Simulation summary

As measured, HfO2 (P21/c) has a highest zone-centre phonon of 773 cm⁻¹ (Raman scattering). r2SCAN predicts that cotunnite hafnium(IV) oxide (remark: without LO-TO splitting) has a top optical phonon of 706 cm⁻¹.

r2SCAN gives a neutral vacant Cu site in spinel CuCr2Se4 (under copper-rich conditions) a unrelaxed formation energy of 1.21 eV and a change of net moment of -0.6 μB.

r2SCAN gives Sr2PtGa4Ge3 (space group P-4m2) a states at the Fermi level per eV per atom of its element (Sr 4d) of 0.24, a states at the Fermi level per eV per atom of its element (Pt 5d) of 0.21, a states at the Fermi level per eV per atom of its element (Ga 4s) of 0.075, a states at the Fermi level per eV per atom of its element (Ga 4p) of 0.21, a states at the Fermi level per eV per atom of its element (Ge 4s) of 0.058 and a states at the Fermi level per eV per atom of its element (Ge 4p) of 0.13.

PBEsol predicts that Fe6ZnGe (space group P4/mmm) has a volume of 11.6 Å³ per atom.